Simulation summary

| crystal | space group | case | expt. | functional | calculated band gap [eV] |
|---|---|---|---|---|---|
| Al4S4TeSe | #44 | - | - | HISS | 3.84 |
| ZrW2O8 | #164 | - | ZrW2O8 (P213): band gap = 4.0 eV | HSE06+D3 | 5.04 |
| Mg3Fe2O5 | #2 | - | - | HSE06 | 3.02 |
| MgSnSeO6 | #149 | - | - | MVS | 2.83 |
| hcp Co | #194 | -2.4% axial strain in the [1-100] direction | unstrained Co (P63/mmc): band gap = 0 eV (a metal, no gap) | HISS | 0.00 |
| CoPdAgIn | #47 | in the PtPdAgIn lattice | - | HSE06 | 0.00 |
| InGa4Te7 | #31 | - | - | HSE06 | 0.45 |
| Ca3Fe2(SeO3)6 | #167 | - | - | HSE06 | 3.40 |
| K3MgMn2Cl9 | #164 | - | - | r²SCAN+U+rVV10 | 4.78 |
| K2CaI4 | #12 | - | - | MN15-L | 3.86 |
| Ba2ZnSnS5 | #36 | - | - | HSE06 | 1.48 |
| TiNb4Mo3 | P4/mmm | - | - | r2SCAN | 0.00 |
| kesterite Cu2ZnSnS4 | - | +2.4% biaxial strain in (001), no Poisson relaxation | - | revPBE0 | 1.87 |
| Ba2MoWO8 | #82 | - | - | HSE06 | 5.83 |
| Sn2GeS4 | #11 | - | - | r²SCAN+rVV10 | 1.28 |
| CoIrSb2O8 | P-1 | -0.75% biaxial strain in the (010) plane | - | r2SCAN | 0.00 |
| B19 MoRh | #51 | - | MoRh (phase not stated): band gap = 0 eV (a metal, no gap) | OFR2 | 0.00 |
| Na3LiB4C4 | #187 | - | - | LAK | 0.37 |
| Bi2O2Te | #139 | - | - | PBEsol+D3(BJ) | 0.00 |
| Ba2SbI | #166 | - | - | G0W0 with spin-orbit coupling | 1.84 |
| Ce2Os2Si2C | #12 | - | - | HSE06 | 0.00 |
| NaNi4(CO3)3(OH)3·3H2O | #173 | - | - | HSE06 | 5.39 |
| ZrCu2Ga | #225 | - | - | HSE06 | 0.00 |
| Mg2LaTaO6 | #148 | +2% axial strain in the [11-20] direction | - | DD-RSH-CAM | 6.96 |